PBEsol predicts that CoNiAg (I4mm) has a cell volume per atom of 13 Å³/atom.
r2SCAN gives Ca₁₀N₄SeS₃ (P1) a cell volume per atom of 21 Å³/atom.
r2SCAN predicts that Sc₂AgAu (Fm3̄m) has a cell volume per atom of 20 Å³/atom.
r²SCAN+rVV10 gives SrAg₂PbCl₈ (P1̄) a cell volume per atom of 26 Å³/atom.
PET-MAD-S 1.6 (machine-learned potential) gives KNa₂VO₄ (I4̄2m) a cell volume per atom of 15 Å³/atom.
Experiment gives InBO3 (R-3c) a volume of 10.36 Å³/atom (296 K, diffraction). r²SCAN+rVV10 gives calcite-type InBO3 (R-3c) a cell volume per atom of 10 Å³/atom.
HSE06 predicts that K₂TeBrCl₅ (I4mm) (uniaxial strain ε = +2.4% along [100]) has a cell volume per atom of 32 Å³/atom.
HISS predicts that CuGa₂AsSeS (C222₁) has a cell volume per atom of 21 Å³/atom.
PET-MAD-S 1.6 (machine-learned potential) predicts that W₃MoO₁₂ (I4mm) (+1% equibiaxial strain in (110)) has a cell volume per atom of 14 Å³/atom.
r2SCAN predicts that Pt₉Cu₂In (P4/mmm) has a cell volume per atom of 15 Å³/atom.
In the lab, NiSi3P4 (I-42m) shows a volume of 17.22 Å³/atom (diffraction). r²SCAN+rVV10 predicts that NiSi₃P₄ (I4̄2m) has a cell volume per atom of 17 Å³/atom.
In the lab, unstrained As2Te3 (C2/m) shows a volume of 28.47 Å³/atom (diffraction). r²SCAN+D3(BJ) gives α-As₂Te₃ (uniaxial strain ε = -1.5% along [001]) a cell volume per atom of 29 Å³/atom.
In experiments on unstrained VB2 (P6/mmm), the volume is 7.93 Å³/atom (295 K, diffraction). r2SCAN gives hexagonal VB₂ (-2.4% equibiaxial strain in (0001)) a cell volume per atom of 7 Å³/atom.
SOGGA predicts that Cd₂SSe (R3̄m) has a cell volume per atom of 21 Å³/atom.
As measured, unstrained CdTe (F-43m) has a volume of 34.01 Å³/atom (diffraction). r2SCAN predicts that B1 CdTe (uniaxial strain ε = +1.6% along [001]) has a cell volume per atom of 28 Å³/atom.
CHGNet 0.3.0 (machine-learned potential) gives Ti₂HfMoC₄ (C2/m) a cell volume per atom of 11 Å³/atom.